Calculated properties

Task: estimate the r2SCAN meta-GGA result for Sr3CuPtO6 (strontium copper platinum oxide) (C2/c).
Answer: gap slope with pressure -2.8 meV/GPa, calculated gap slope with log volume 0.30 eV, calculated least direct gap slope with log volume 0.29 eV, log moment slope with log volume 0.15 and hydrostatic bulk modulus 107 GPa

Task: estimate the r2SCAN meta-GGA result for Ca3La4O9 (calcium lanthanum oxide) (R3).
Answer: gap slope with pressure 32.3 meV/GPa, calculated gap slope with log volume -3.12 eV, calculated least direct gap slope with log volume -3.12 eV and hydrostatic bulk modulus 96.6 GPa

Q: What does r2SCAN meta-GGA give for δ-VO(PO4)?
A: The gap slope with pressure is 63.2 meV/GPa, the calculated gap slope with log volume is -1.83 eV, the calculated least direct gap slope with log volume is -1.83 eV and the hydrostatic bulk modulus is 28.9 GPa.

Q: What does r²SCAN+rVV10 give for C34H20F4O2 (P-1)?
A: The gap slope with pressure is -70.8 meV/GPa, the calculated gap slope with log volume is 0.90 eV, the calculated least direct gap slope with log volume is 0.96 eV and the hydrostatic bulk modulus is 12.7 GPa.

Task: estimate the r2SCAN meta-GGA result for LaRhIrO6 (lanthanum rhodium iridium oxide) (P-31c).
Answer: gap slope with pressure -1.8 meV/GPa, calculated gap slope with log volume 0.26 eV, calculated least direct gap slope with log volume 0.01 eV, log moment slope with log volume 0.26 and hydrostatic bulk modulus 144 GPa

Q: What does r²SCAN+U give for Ag2MnFe2(PO4)3 (C2/c)?
A: The gap slope with pressure is 7.0 meV/GPa, the calculated gap slope with log volume is -0.88 eV, the calculated least direct gap slope with log volume is -0.88 eV, the log moment slope with log volume is 0.05 and the hydrostatic bulk modulus is 127 GPa.

Q: What does r²SCAN+rVV10 give for C12H36AgBiI12N4 (P-1)?
A: The gap slope with pressure is -153 meV/GPa, the calculated gap slope with log volume is 2.09 eV, the calculated least direct gap slope with log volume is 2.09 eV and the hydrostatic bulk modulus is 13.6 GPa.

Q: What does r2SCAN meta-GGA give for CsNO3-II?
A: The gap slope with pressure is 16.7 meV/GPa, the calculated gap slope with log volume is -0.35 eV, the calculated least direct gap slope with log volume is -0.39 eV and the hydrostatic bulk modulus is 20.7 GPa.
Measurements on it find a bulk modulus of 19.2 GPa.

Q: What does r²SCAN+rVV10 give for K2ZrS4 (potassium zirconium sulfide) (Pbca)?
A: The gap slope with pressure is -27.7 meV/GPa, the calculated gap slope with log volume is 0.69 eV, the calculated least direct gap slope with log volume is 0.52 eV and the hydrostatic bulk modulus is 24.8 GPa.

Task: estimate the r²SCAN+rVV10 result for C4H14O6P2Sn (P21/c).
Answer: gap slope with pressure 9.6 meV/GPa, calculated gap slope with log volume -0.11 eV, calculated least direct gap slope with log volume -0.74 eV and hydrostatic bulk modulus 11.7 GPa

Q: What does r²SCAN+rVV10 give for C5H5AgN2O2 (P21/c)?
A: The gap slope with pressure is 40.2 meV/GPa, the calculated gap slope with log volume is -0.89 eV, the calculated least direct gap slope with log volume is -0.83 eV and the hydrostatic bulk modulus is 22.2 GPa.

Q: What does r2SCAN meta-GGA give for swedenborgite NaBe4SbO7?
A: The gap slope with pressure is 53.1 meV/GPa, the calculated gap slope with log volume is -10.6 eV, the calculated least direct gap slope with log volume is -10.6 eV and the hydrostatic bulk modulus is 199 GPa.

Q: What does r2SCAN meta-GGA give for farringtonite Mg3(PO4)2?
A: The gap slope with pressure is 63.0 meV/GPa, the calculated gap slope with log volume is -4.84 eV, the calculated least direct gap slope with log volume is -4.92 eV and the hydrostatic bulk modulus is 76.9 GPa.
As measured, it has a bulk modulus of 81.6 GPa (chopinite (Mg-sarcopside), Mg3(PO4)2-II, powder, 300 K, synchrotron energy-dispersive XRD).

Q: What does r2SCAN meta-GGA give for GaSnSbO6 (P-31c)?
A: The gap slope with pressure is 54.8 meV/GPa, the calculated gap slope with log volume is -11.3 eV, the calculated least direct gap slope with log volume is -11.2 eV and the hydrostatic bulk modulus is 207 GPa.

Q: What does r2SCAN meta-GGA give for CaCu2O4 (calcium copper oxide) (Pbcm)?
A: The gap slope with pressure is -6.0 meV/GPa, the calculated gap slope with log volume is 0.44 eV, the calculated least direct gap slope with log volume is -0.10 eV and the hydrostatic bulk modulus is 74.3 GPa.

Q: What does r²SCAN+rVV10 give for CsLa2AgS4 (cesium lanthanum silver sulfide) (Cmcm)?
A: The gap slope with pressure is -28.7 meV/GPa, the calculated gap slope with log volume is 1.41 eV, the calculated least direct gap slope with log volume is 1.34 eV and the hydrostatic bulk modulus is 49.2 GPa.

Q: What does r2SCAN meta-GGA give for zinc blende AlN?
A: The gap slope with pressure is 4.0 meV/GPa, the calculated gap slope with log volume is -0.83 eV, the calculated least direct gap slope with log volume is -9.30 eV and the hydrostatic bulk modulus is 211 GPa.
Experiment gives AlN (wurtzite, P63mc) a pressure slope of the gap of 49 meV/GPa and a bulk modulus of 207.9 GPa.

Q: What does r²SCAN+rVV10 give for Sr2ZnBiN (strontium zinc bismuth nitride) (P21/m)?
A: The gap slope with pressure is -20.1 meV/GPa, the calculated gap slope with log volume is 0.94 eV, the calculated least direct gap slope with log volume is -4.29 eV and the hydrostatic bulk modulus is 47.0 GPa.

Q: What does r²SCAN+rVV10 give for C12H8CdI2N4O (P21)?
A: The gap slope with pressure is -31.8 meV/GPa, the calculated gap slope with log volume is 0.39 eV, the calculated least direct gap slope with log volume is 0.77 eV and the hydrostatic bulk modulus is 12.2 GPa.

Q: What does r2SCAN meta-GGA give for SiO2 (Cmc21)?
A: The gap slope with pressure is 94.5 meV/GPa, the calculated gap slope with log volume is -2.43 eV, the calculated least direct gap slope with log volume is -2.58 eV and the hydrostatic bulk modulus is 25.7 GPa.
Experimentally, SiO2 (rutile type, P42/mnm) has a bulk modulus of 313 GPa (single crystal, single-crystal XRD compression).

Q: What does r2SCAN meta-GGA give for Ca2Bi2O5 (calcium bismuth oxide) (P-1)?
A: The gap slope with pressure is -54.9 meV/GPa, the calculated gap slope with log volume is 2.45 eV, the calculated least direct gap slope with log volume is 1.99 eV and the hydrostatic bulk modulus is 44.7 GPa.

Q: What does r2SCAN meta-GGA give for chalcopyrite MgSiN2 (I-42d)?
A: The gap slope with pressure is 6.8 meV/GPa, the calculated gap slope with log volume is -1.27 eV, the calculated least direct gap slope with log volume is -0.01 eV and the hydrostatic bulk modulus is 187 GPa.
In experiments on MgSiN2 (Pna21), the bulk modulus is 184 GPa (powder).

Task: estimate the r²SCAN+U result for Ba2MnTiO6 (R-3m).
Answer: gap slope with pressure 47.9 meV/GPa, calculated gap slope with log volume -6.69 eV, calculated least direct gap slope with log volume -6.59 eV, log moment slope with log volume 0.48 and hydrostatic bulk modulus 140 GPa

Task: estimate the r²SCAN+U+rVV10 result for Mn5CrO12 (manganese chromium oxide) (C2/m).
Answer: gap slope with pressure -9.3 meV/GPa, calculated gap slope with log volume 0.42 eV, log moment slope with log volume 0.09 and hydrostatic bulk modulus 45.4 GPa

Q: What does r²SCAN+U give for Sr3NiScO6 (strontium nickel scandium oxide) (C2/c)?
A: The gap slope with pressure is -0.2 meV/GPa, the calculated gap slope with log volume is 0.02 eV, the calculated least direct gap slope with log volume is -0.03 eV, the log moment slope with log volume is 0.91 and the hydrostatic bulk modulus is 121 GPa.

Task: estimate the r²SCAN+U result for double perovskite Nd2CoMnO6 (remark: 4f levels left out; 4f moments left out).
Answer: gap slope with pressure 3.8 meV/GPa, calculated gap slope with log volume -0.65 eV, log moment slope with log volume 0.22 and hydrostatic bulk modulus 173 GPa

Task: estimate the r2SCAN meta-GGA result for SrMnOSe (P21/m).
Answer: gap slope with pressure 7.7 meV/GPa, calculated gap slope with log volume -0.32 eV, calculated least direct gap slope with log volume -0.32 eV, log moment slope with log volume 0.18 and hydrostatic bulk modulus 41.0 GPa

Q: What does r²SCAN+rVV10 give for CuH10C10P2O2I (C2)?
A: The gap slope with pressure is -79.7 meV/GPa, the calculated gap slope with log volume is 0.92 eV, the calculated least direct gap slope with log volume is 1.32 eV and the hydrostatic bulk modulus is 11.6 GPa.

Task: estimate the r2SCAN meta-GGA result for Tl2ZrW3O12 (thallium zirconium tungsten oxide) (C2).
Answer: gap slope with pressure -26.2 meV/GPa, calculated gap slope with log volume 2.11 eV, calculated least direct gap slope with log volume 2.08 eV and hydrostatic bulk modulus 80.7 GPa

Task: estimate the r2SCAN meta-GGA result for La2Mo2O9 (lanthanum molybdenum oxide) (P1).
Answer: gap slope with pressure 5.4 meV/GPa, calculated gap slope with log volume -0.44 eV, calculated least direct gap slope with log volume -0.44 eV and hydrostatic bulk modulus 82.5 GPa

Q: What does r²SCAN+rVV10 give for SiBr3 (C2/m)?
A: The gap slope with pressure is -151 meV/GPa, the calculated gap slope with log volume is 1.33 eV, the calculated least direct gap slope with log volume is -0.41 eV and the hydrostatic bulk modulus is 8.8 GPa.

Q: What does r²SCAN+U give for CrRuF6 (chromium ruthenium fluoride) (R-3)?
A: The gap slope with pressure is -12.0 meV/GPa, the calculated gap slope with log volume is 0.55 eV, the calculated least direct gap slope with log volume is 0.24 eV, the log moment slope with log volume is 0.13 and the hydrostatic bulk modulus is 46.1 GPa.